First-principles data

Crystal  Symmetry  System  measured  Theory  Volume per atom [Å³ per atom]
SnPbGe4  Cm  -  -  r2SCAN  27.5
SrPdAgZn  R3m  -  -  r2SCAN  22.9
rock-salt CaO  Fm-3m  +0.8% uniaxial strain along [110]  unstrained CaO (Fm-3m): volume = 13.94 Å³/atom (298 K, diffraction)  PBEsol  13.7
Cs2PbC14Bi6  Pm  -  -  r2SCAN+rVV10  23.2